Formula  Symmetry  System  Functional  Remark  Result  measured
K2NaHoCl6  P21/c  -  r²SCAN+rVV10  -  b-axis electron effective mass 6.5 m_e; conduction-band effective mass at 15° from the c axis 13 m_e; me* (15° from a*) 20 m_e  -
InMg  R-3m  -  r2SCAN  -  In-5s N(EF) per eV per In atom 0.10; In-5p N(EF) per eV per In atom 0.44  -
HfBa2Se4  I4/mmm  -  HSE06  -  calculated min. direct gap 1.365 eV  -
LiKTe  P4/nmm  -  r²SCAN with spin–orbit coupling  -  valence-band spin-orbit splitting ΔSO 0.76 eV; valence-band spin splitting 0.00 meV; valence-band spin-splitting coefficient α 0.00 eV Å; spin splitting of the conduction band 0.00 meV; coefficient α of the linear-in-k spin splitting in the conduction band 0.00 eV Å  -
PdNiF2  R-3m  -  r²SCAN+U+rVV10  -  ρ_calc 6.03 g cm⁻³  -
InTaRh2  Pmmm  -  r2SCAN  -  ħω_p 5.04 eV; root mean square (RMS) electron velocity on the Fermi surface 5.07 ×10⁵ m/s; ρ0λ product 10.3 ×10⁻¹⁶ Ω m²; minimum unscreened plasma frequency 3.27 eV; maximum Drude plasma frequency 5.85 eV; figure of merit ρλ along the optimal transport axis 7.54 ×10⁻¹⁶ Ω m²  -
1T-HfTe2  P-3m1  -  r²SCAN+rVV10  -  u_rms,∥c(Hf, 298 K) 0.106 Å; u_rms of Hf perpendicular to c at 298 K 0.092 Å; u_rms,∥c(Te, 298 K) 0.093 Å; u_rms of Te perpendicular to c at 298 K 0.088 Å  -
Mn4WNb  F-43m  -  r2SCAN  -  ⟨q_Bader⟩(Nb) 0.87 e; ⟨q_Bader⟩(W) -0.35 e; ⟨q_Bader⟩(Mn) -0.13 e  -
Zn3RhCa2  P63/mmc  -  r2SCAN  -  spectral width of the hyperbolic regime 0.00 eV; mean imaginary dielectric constant ε₂ due to interband transitions at wavelengths of 800 to 2500 nm 37  -
Ho3As5O12  R3  (3-1-21) face  r2SCAN  -  E_surf 0.78 J/m²  -
3R-WS2  R3m  +2.4% shear strain between [11-20] and [1-100]  rVV10  -  lowest optical phonon frequency at Γ (imaginary shown as negative) 278.2 cm⁻¹  -
Ru2Te3Se  Pm  -  r²SCAN+rVV10  -  CIELAB lightness L* 74; CIELAB a* 1; b* coordinate in CIELAB colour space 0.00; chroma C* 1  -
LaNi2Cu  R3m  -  r2SCAN  -  ħω_p (intraband, unscreened) 4.12 eV; minimum Drude plasma frequency over polarization directions 3.00 eV; lowest plasmon energy ħω_pl 8.91 eV; solar energy absorption of an opaque layer 41 %; visible light transmittance of a 10 nm film 24 %; spectral width of the hyperbolic regime 0.00 eV  -
CsAgSe2O8  C2/m  -  r2SCAN  -  calculated Eg^dir 1.12 eV  -
SnAuLa  P63mc  -  r2SCAN  -  tin 5s occupation number per atom 1.4; occupied Sn 5s band centre relative to EF -7.86 eV; tin 5p occupation number per atom 3.0; occupied Sn 5p band centre relative to EF -2.64 eV  -
Gd3(SeO3)4F  P63mc  -  HSE06  -  ε∞ 2.94; refr. index 1.72; linear birefringence 0.017; electronic zero-frequency reflectivity R(0) 0.069; electronic part of the polarisability (αel) 30.8 Å³ per formula unit  -
Ga2AgMg6  C2/m  -  r2SCAN  -  calculated band gap Eg 0.00 eV  -
Hf2S3Se  Pm  two-dimensional crystal, 3L  rVV10  -  energy of cleavage 0.39 J/m²  -
ML MoSSe (Se side down) contacted by Zr(0001)  -  -  r²SCAN+rVV10 with HSE06 band edges  this method failed a lab check: a barrier's change between two contacts, against spectra  n-type Schottky barrier 0.679 eV; p-type Schottky barrier 1.269 eV  -
Fe2MnAl  Immm  -  r2SCAN  -  Fe-site Vzz -3.18 ×10²¹ V/m²; electric field gradient asymmetry η at the iron nucleus 0.70; Mn-site Vzz -2.62 ×10²¹ V/m²; electric field gradient asymmetry η at the manganese nucleus 0.92; Mn quadrupolar coupling magnitude 20.9 MHz; maximum manganese nuclear quadrupole resonance (NQR) frequency 5.60 MHz  -
Cu2Rb3F6  I4/mmm  -  r²SCAN+U  -  transport spin polarization -100 %  -
NbZr5C5  C2/m  P in an interstitial position  r2SCAN  -  binding energy for single-P insertion 1.72 eV; relaxation volume of one P interstitial 10.8 Å3; difference in total cell magnetic moment (with minus without one interstitial P atom) 0.00 μ_B  -
MnB4  Immm  up-up-down spin configuration  WC  -  calculated band gap Eg 0.00 eV  -
ZnNi4Y  Cmmm  -  r2SCAN  -  cell volume per atom 13.7 Å³ per atom  -
SnCuTi2  P63/mmc  -  r2SCAN  -  ρ_calc 6.75 g cm⁻³; decomposition energy (negative if stable) 120 meV per atom; cohesive energy Ec 4.33 eV/atom; DOS at the Fermi level 0.62 per eV per atom  -
RuCo2ScB2  Cmmm  (100) face  r2SCAN  -  WF 4.35 eV  -
TiHf3O8  P-1  substitutional Cl on the O site, most favourable growth environment for this defect, position 2i, (x, y, z) = (0.43, 0.66, 0.92)  r²SCAN with HSE06 band edges  further charges may be stable  defect formation energy of the +1 charge state for EF at the valence band edge -0.90 eV; defect formation energy of the 0 charge state for EF at the valence band edge 2.78 eV  -
C12H11Br2NO2  P-1  -  r²SCAN+rVV10  -  C24 1.8 GPa; C25 -2.0 GPa; C26 2.4 GPa; C34 -2.1 GPa; C35 -7.7 GPa; C36 1.2 GPa  -
wurtzite CdTe  -  -  a learned potential, at 300 K with vibrations, on a structure that the potential relaxed and DFT didn't  -  vibrationally corrected equilibrium volume at 300 K (machine learning interatomic potential) 34.03 Å³ per atom  CdTe (F-43m): volume 34.01 Å³/atom (diffraction)
NbRbCsCl4Br2  I-4m2  -1.5% axial strain in the [001] direction  PBEsol  -  electronic density of states near the Fermi level (within about 0.2 eV) 1.104 states/eV per atom; E_strain 0.324 meV per atom; σ (uniaxial, tension positive) -0.193 GPa  -
ZrNi2Sr2S5  C2/m  -  r2SCAN  -  DOS at EF 0.35 per eV per atom  -
VSc2ZnO6  P1  -  r²SCAN+U  -  NV (300 K) 9.3e+20 cm⁻³; VB1–VB2 splitting in the spin channel of the VBM 1.38 eV; energy spacing ΔE between the α- and β-spin valence-band tops 1.42 eV  -